Simulation summary

With r2SCAN+rVV10, we obtain for C17H10F6N2NiOS2 [P-1] a mean Bader charge on fluorine atoms of -0.68 e. Calculations on C10H10Fe [P21/c] (at 4 GPa) with mBJ yield a calculated lowest direct band-gap energy E_dir of 3.616 eV. With r2SCAN meta-GGA, we obtain for trirutile-type MgTa2O6 a r2SCAN band gap at room temperature of 2.87 eV. In the lab, MgTa2O6 (P42/mnm) shows a band gap of 4.28 eV (absorption edge in optical transmission). With r2SCAN shifted to the HSE06 gap, we obtain for La3Ta2N5S2 [I4/mmm] a calculated absorption onset relative to the band gap of 0.16 eV, an optical absorption edge at 10 μm⁻¹ (direct transitions only) of 2.17 eV, an α_direct at λ = 589 nm of 9.5 per μm and a photovoltaic efficiency limit of a 0.5 μm film from direct optical transitions of 26.8 %. Calculations on AgVO(AsO4) [C2/c] with r2SCAN+U yield a mean V spin moment together with the spin it induces in its surroundings of 1 μB. With r2SCAN meta-GGA, we obtain for MoAl2 [Cmmm] a min. optical phonon freq. at Γ (imag. as negative) of 147.3 cm⁻¹. With r2SCAN + SOC, we obtain for Rb3LaAc2S6 [C2/m] a valence-band spin-splitting energy of 0.00 meV, a spin-splitting parameter α of the valence band of 0.00 eV Å, a conduction-band spin splitting of 0.00 meV and a SOC-induced spin-splitting parameter α (conduction band) of 0.00 eV Å. Calculations on Sn on In's site in InAlP2 [P-4m2] (in the growth that favours it most) with r2SCAN with HSE06 band edges (remark: further charges may be stable) yield an energy of defect formation with the Fermi level at the gap centre of 0.15 eV. With r2SCAN meta-GGA, we obtain for WNi4Ru [Cmmm] an electron occupation of the 5d subshell per tungsten atom of 4.9, an occupied W 5d band center relative to the Fermi level of -3.81 eV, an electron occupation of the 3d subshell per nickel atom of 8.8, an occupied Ni 3d band center relative to the Fermi level of -2.11 eV, an electron occupation of the 4d subshell per ruthenium atom of 7.4 and an occupied Ru 4d band center relative to the Fermi level of -3.45 eV. Calculations on Ag2Sn3Se8 [C2/m] with r2SCAN+rVV10 yield an E_f of -0.25 eV/atom. With r2SCAN+rVV10, we obtain for La4RuSe2S [P2/m] an electron occupation of the 5d subshell per lanthanum atom of 2.0, an occupied La 5d band center relative to the Fermi level of -2.92 eV, an electron occupation of the 4f subshell per lanthanum atom of 0.2, an occupied La 4f band center relative to the Fermi level of -2.22 eV, an electron occupation of the 4d subshell per ruthenium atom of 7.4 and an occupied Ru 4d band center relative to the Fermi level of -1.97 eV. With r2SCAN+rVV10, we obtain for a neutral gallium vacancy defect in α-GaGeTe (Ga-rich) an unrelaxed defect formation energy of 2.22 eV. With r2SCAN meta-GGA, we obtain for NiCu8Zn3 [Pm] a zz component of the Ni electric-field-gradient tensor in its principal axis system of 1.84 ×10²¹ V/m², a Ni quadrupolar asymmetry parameter η_Q of 0.21, a magnitude of C_Q(Ni) of 7.20 MHz and a highest-frequency Ni NQR line of 3.63 MHz. With r2SCAN+rVV10, we obtain for K2AsP2 [Fmmm] an atomic volume of 28.9 Å³/atom. With r2SCAN meta-GGA, we obtain for AgCuHfSe3 [Cmcm] a m_e* of 0.51 m_e. Calculations on Cu2AlTeSe2 [Cmc2_1] with r2SCAN meta-GGA yield an optical reflectivity R at 450 nm of 23 %, an optical reflectivity R at 550 nm of 15 %, an optical reflectivity R at 633 nm of 13 % and an optical reflectivity R at 650 nm of 12 %.